Al₃Cu₂Pt in Cmmm was studied in r2SCAN, where its density of states within about 0.2 eV of the Fermi energy equals 0.239 states/eV per atom, its polarization-averaged intraband plasma energy equals 6.630 eV and its direction-averaged resistivity scaling figure of merit (ρ_0λ) equals 12.04 10⁻¹⁶ Ω m².

In the lab, AgAlTe2 (I-42d) shows a band gap of 2.3 eV. Within an optimally tuned hybrid with spin-orbit coupling, AgAlTe2 in I-42d is found to have a theoretical bandgap of 2.34 eV.

Within r2SCAN with HSE06 band edges, a substitutional N impurity at the Bi site in BiGaPt₂Zr₂ in I-42d is found to have a (3-/4-) thermodynamic transition level above the valence band edge of 1.19 eV and a (3-/4-) thermodynamic transition level below the conduction band edge of 0.06 eV.

Within r2SCAN, Ag₃Au₆Pd₂ in C2/m is found to have a L* (CIELAB colour) of 81, a CIE a* of 2, a b* coordinate in CIELAB colour space of 7 and a chroma in the CIE L*a*b* colour space of 8.

Within r2SCAN+rVV10, Rb2Ag2NpSe4 in C2/m is found to have an energy above the hull (EAH) of 0.0 meV atom⁻¹, an E_coh of 3.81 eV per atom, a ρ_calc of 6.25 g/cc and a ΔE_f with SOC of -1.172 eV per atom.

C₁₅H₁₇Cl₂NO₂ in P-1 was studied in r2SCAN+rVV10 shifted to the HSE06 gap, where its energy at which direct absorption first reaches 1 per micrometre equals 3.63 eV, its theoretical absorption threshold measured from the band-gap energy equals 0.12 eV, its energy at which direct absorption first reaches 10 per micrometre equals 4.86 eV, its α_dir(589 nm) equals 0.00 per μm and its ideal PCE at 0.5 μm absorber thickness (direct transitions only) equals 0.7 %.

Within PBEsol, CCuS₂Sb₂ in P3m1 is found to have a density of states within about 0.2 eV of the Fermi energy of 0.415 states/eV per atom.

Within r2SCAN, Nb₁₄RhW in Cmmm is found to have a volume-normalised absorption cross-section of a small spherical particle in water over 400–700 nm of 12 μm²/μm³ and a volume-normalised absorption cross-section of a small spherical particle in water over 700–1350 nm of 3.5 μm²/μm³.

Within LDA, Au₈Li in I4/mmm (remark: without LO-TO splitting) is found to have a highest optical phonon frequency at Γ of 347 1/cm.

CuK₅O₂S in P4/mmm was studied in r2SCAN+rVV10, where its K 3p electron count per atom (filled states) equals 5.9, its occupied K 3p band centre relative to the VBM equals -14.11 eV, its Cu 3d electron count per atom (filled states) equals 9.5, its occupied Cu 3d band centre relative to the VBM equals -1.81 eV, its O 2p electron count per atom (filled states) equals 5.3 and its occupied O 2p band centre relative to the VBM equals -2.28 eV.

AuCuNi₆ in P2/m (superlattice with 1/1 periodicity) was studied in LDA (remark: doubtful: it includes the strain energy of another functional's geometry), where its E_f equals 0.13 eV per atom.

Within r2SCAN+rVV10, LiUO2(AsO4)·4H2O in P4/n is found to have a ratio of bulk to shear moduli (K/G) of 2.39, a longitudinal wave speed c_L of 3.72 km s⁻¹, a transverse sound velocity of 1.93 km s⁻¹, a mean acoustic wave velocity of 2.16 km s⁻¹, a T_D of 293 K and a minimum lattice thermal conductivity of 0.88 W/m-K.

Ga₂La₆Mg in Immm was studied in r2SCAN, where its Ga–Ga nearest-neighbor distance equals 2.60 Å, its closest La–Ga contact distance equals 3.09 Å and its closest La–Mg contact distance equals 3.38 Å.

Within r2SCAN, Cu₁₀MgSr in Pmmm is found to have a volume-normalised absorption cross-section of a small spherical particle in water over 400–700 nm of 24 μm²/μm³ and a volume-normalised absorption cross-section of a small spherical particle in water over 700–1350 nm of 3.2 μm²/μm³.

Mg2Ni3P in R-3m was studied in r2SCAN, where its Ni quadrupolar coupling constant C_Q (absolute value) equals 20.2 MHz, its position of the highest-frequency peak in the nickel NQR spectrum equals 10.5 MHz, its electric field gradient V_zz at P equals -1.77 ×10²¹ V/m² and its asymmetry parameter of the electric field gradient at P equals 0.00.

BiO₇Y₃ in Cmcm was studied in HSE06, where its theoretical minimum direct band gap equals 3.12 eV.

Within OFR2, AISe (AgInSe₂) in Pm (ordered Pm structure with 67% unlike-atom pairs) (remark: doubtful: it includes the strain energy of another functional's geometry) is found to have a relative energy E_rel (reference: R3m ordering) of -61.78 meV atom⁻¹.

GaPt₂Y in P6₃/mmc was studied in r2SCAN, where its interband contribution to ε_2 at 0.5 eV equals 84, its interband contribution to ε_2 at 0.75 eV equals 49, its interband contribution to ε_2 at 1 eV equals 32, its interband contribution to ε_2 at 1.25 eV equals 23, its interband contribution to ε_2 at 1.5 eV equals 19 and its interband contribution to ε_2 at 2 eV equals 11.

Ag₅Cu₃ in Amm2 was studied in EAM (force field), where its lowest zone-centre optic mode frequency (negative when imaginary) equals 72.19 1/cm.

Within r2SCAN with independent particles and HSE06's gap, at long wavelengths, potassium metastannate (K₂SnO₃) in Pnma (gap: HSE06, wavelength: 589, thickness: 500) is found to have a zero-frequency IPA refractive index n(0) of 1.70 and a Δn(ω→0) in the IPA of 0.035.

Within r2SCAN, AuPt₉Ti₂ in P4/mmm is found to have a Fermi-level density of states of 0.70 per eV per atom.

Within vdW-DF2, InSiTe₃ in P-31m ((0001) plane strained biaxially by +0.5%) is found to have a theoretical bandgap of 0.00 eV.

Hf on the Ba site in Ba₃Hf₂O₇ in I4/mmm (site multiplicity 4, Wyckoff letter e, coordinates 0 0 0.19) was studied in DD-RSH-CAM (remark: further charges may be stable), where its (2+/+) thermodynamic transition level above the valence band edge equals 5.16 eV, its (2+/+) thermodynamic transition level below the conduction band edge equals 1.25 eV, its (+/0) thermodynamic transition level above the valence band edge equals 5.29 eV and its (+/0) thermodynamic transition level below the conduction band edge equals 1.12 eV.

Hf5S2Se4Te4 in P3m1 was studied in r2SCAN-L (remark: doubtful: it includes the strain energy of another functional's geometry), where its E_f equals -1.31 eV per atom.

In₂LuNi in Cmcm ((001) plane strained biaxially by -1.2%) was studied in r2SCAN, where its density of states within about 0.2 eV of the Fermi energy equals 0.400 states/eV per atom, its strain energy equals 2.266 meV atom⁻¹ and its direction-averaged in-plane stress σ_ip (positive for tension) equals -1.410 GPa.

YPtCuGe2 in I-4m2 was studied in r2SCAN, where its Fermi-level density of states equals 0.33 per eV per atom.

S on O's site in amorphous WO3 was studied in HSE06 (remark: this method missed its lab check; a learned potential made the glass; only 3 of 6 sites gave a value), where its trap level σ over sites (vertical transition -1 → 0, energies from E_v) equals 0.36 eV.

RbMnBrCl2 in R-3m was studied in r2SCAN+U+rVV10, where its average QTAIM atomic volume of Rb equals 29.7 Å3, its average QTAIM atomic volume of Mn equals 11.1 Å3, its average QTAIM atomic volume of Br equals 35.3 Å3 and its average QTAIM atomic volume of Cl equals 32.1 Å3.

Within r2SCAN, Ba₂HO₆Os in Cm is found to have an electric field gradient V_zz at Ba of 9.20 ×10²¹ V/m², an asymmetry parameter of the electric field gradient at Ba of 0.60, a Ba quadrupolar coupling constant C_Q (absolute value) of 52.5 MHz, a position of the highest-frequency peak in the barium NQR spectrum of 27.8 MHz, an electric field gradient V_zz at H of 4.03 ×10²¹ V/m² and an asymmetry parameter of the electric field gradient at H of 0.02.

The (100) surface of AlCoGe in P4/nmm (11.7 Å slab) was studied in optB86b-vdW (remark: doubtful: it includes the strain energy of another functional's geometry), where its surface energy σ equals 1.57 J/m².

An Al interstitial in a-Al₀.₅N₀.₅ was studied in HSE06 (remark: this method missed its lab check in oxides; a learned potential made the glass; only 2 of 6 sites gave a value), where its trap level σ over sites (vertical transition +2 → +1, energies from E_v) equals 0.35 eV.

Within r2SCAN+U, KVOF3 in C2/m is found to have a ⟨μ_spin(V)⟩ including induced moments of 1 μ_B.